Simulation summary

crystal & symmetry & case & functional & bulk elastic modulus [GPa] & measured \\
\hline
Hf₂GaGe & P2₁/m & - & r²SCAN & 138 & - \\
Nb₆Cr₇ & R3̄m & - & PBEsol & 226 & - \\
Y₄C₃ & I4̄3d & - & r²SCAN & 81 & - \\
SrAuSb & F4̄3m & - & r²SCAN+rVV10 & 57 & - \\
ScHfBi & I4/mmm & - & r²SCAN & 85 & - \\
Sc₅ZrNi₆ & Cmmm & - & r²SCAN & 120 & - \\
LaRh3Sn2 & P6mm & - & r²SCAN & 129 & - \\
ordered In₀.₂₅Ga₀.₃₇₅Al₀.₃₇₅P & P3m1 & - & PET-OMat-S (machine-learned potential) & 72 & - \\
Hf₂MnPt₉ & P4/mmm & - & r²SCAN & 240 & - \\
Mg₂Pd₃Ga₂ & C2/m & - & r²SCAN & 104 & - \\
Be₂MnO₃ & Pna2₁ & - & r²SCAN+U & 176 & - \\
MnV3Cl8 & P-3m1 & - & r²SCAN+U+rVV10 & 25 & - \\
Be₃AlV₂O₈ & P2₁/m & - & r²SCAN+U & 217 & - \\
NbSi & Pnma & - & r²SCAN & 197 & - \\
SrScPd2Al & I-4m2 & - & r²SCAN & 74 & - \\
δ-niobium nitride & - & - & PBEsol & 336 & bulk modulus 319 GPa (on a polycrystal) \\
SrCaO2 & P-3m1 & 3 + 3 superlattice & PBEsol & 103 & - \\
zinc silicate-III & Pnma & - & r²SCAN & 87 & - \\
BaCo₂(PO₄)₂ & P3̄ & - & r²SCAN+U & 78 & - \\
PS₂ & P3̄m1 & at the lattice parameters of AsS₂ & rev-vdW-DF2 & 22 & - \\
ordered Cd₀.₅Mg₀.₅Se₀.₈₇₅Te₀.₁₂₅ & Pmm2 & - & PET-OMat-S (machine-learned potential) & 43 & - \\
Y₂Ga₈Al & P4/mmm & - & r²SCAN & 70 & - \\
TiTaMoAl & F4̄3m & - & SOGGA & 186 & - \\
Rb₄KAgTe₂H₂ & I4/mmm & - & PET-MAD-S 1.6 (machine-learned potential) & 19 & - \\